[r2SCAN] Li2SiF6 (lithium hexafluorosilicate) in P321 (remark: signs depend on the cell's orientation): piezoelectric stress constant (e11) = 0.08 C m⁻², piezoelectric stress constant (e14) = 0.09 C m⁻²
[r2SCAN] Fe3Ni3Pt2 in Pmmm: ωp = 5.69 eV, root mean square (RMS) electron velocity on the Fermi surface = 5.73 ×10⁵ m/s, ρ0 × λ = 11.6 ×10⁻¹⁶ Ω m², minimum plasma energy ħω_p = 5.49 eV, Drude plasma energy (maximum over directions) = 5.84 eV, figure of merit ρλ along the optimal transport axis = 10.1 ×10⁻¹⁶ Ω m²
[r2SCAN] Bi2Pd(SeO3)4 in P2_1/c (remark: without LO-TO splitting): highest phonon wavenumber at q = 0 (without LO–TO splitting) = 833 cm^-1
[r2SCAN] Pt7Zn12 in Pbam: incompressibility = 161 GPa
[HSE06] SrGeO3 (strontium germanate) in C2/c: calculated band-gap energy = 4.9 eV [measured: SrGeO3 (cubic perovskite, Pm-3m): band gap 2.7 eV]
[r2SCAN+rVV10] Ba3SrPt in C2/m: net magnetization = 0.1 μ_B/atom
[r2SCAN with HSE06 band edges] Pb2B2O5 in P1, Tl-on-Pb substitution, site 1a at 0.57 0.95 0.86: zero-phonon energy for electron capture at a centre of charge 0 = 2.79 eV, Franck-Condon shift dFC for capture of an electron by a center of charge 0 = 0.90 eV, mean phonon energy ħω for electron capture at q = 0 = 56 meV, classical barrier for nonradiative electron capture in the 0 charge state = 0.99 eV, emission maximum assuming radiative electron capture by a center of charge 0 = 1.89 eV, photoluminescence linewidth at 300 K for recombination of a conduction-band electron with the defect in charge state 0 = 0.59 eV
[HSE06] hexagonal La2O3 in P-3m1, Zr on La's site next to a vacancy of La: E_bind (positive if bound) for EF at midgap = 0.69 eV
[r2SCAN+rVV10 with HSE06 band edges] rhombohedral SrZrN2(10-14)/cubic barium telluride (100) interface: valence band discontinuity ΔEv (positive if higher in SrZrN2) = 0.267 eV, conduction band discontinuity ΔEc (positive if higher in SrZrN2) = -0.629 eV
[r2SCAN+U] SnWO4 (tin tungstate) in Cmmm: ΔEf = -2.0 eV atom⁻¹ [measured: SnWO4 (phase not stated): formation enthalpy -1163 kJ/mol (298 K)]
[r2SCAN+rVV10] Sc2CI2 in P-3m1: energy above hull (E_hull) = 24 meV atom⁻¹, energy of cohesion = 4.91 eV atom⁻¹, density ρ = 5.11 g/cc, ΔHf (incl. SOC) = -1.093 eV atom⁻¹
[r2SCAN shifted to the HSE06 gap] AcGaHfO5 in C2/c: principal refractive index at 589 nm (17° from a) = 1.92, refractive index n for 589 nm light polarised at 39° to the c axis = 1.95, n (E ∥ b, λ = 589 nm) = 1.96
[r2SCAN] Rb2MgNiH6 in P-3m1: volume = 15 Å^3/atom
[r2SCAN+rVV10] InSb2Se in Cm: elastic tensor component C44 = 15.2 GPa, elastic tensor component C55 = 22.6 GPa, elastic tensor component C66 = 24.3 GPa, elastic tensor component C15 = 11.2 GPa, elastic tensor component C25 = -0.1 GPa, elastic tensor component C35 = 23.1 GPa
[r2SCAN] In4B2N4AsP in Cm: calculated band-gap energy = 0.0 eV
[r2SCAN] YTa2Fe3 in P4/mmm: resistivity × MFP, worst axis = 30.5 ×10⁻¹⁶ Ω m², degree of transport spin polarisation = 17 %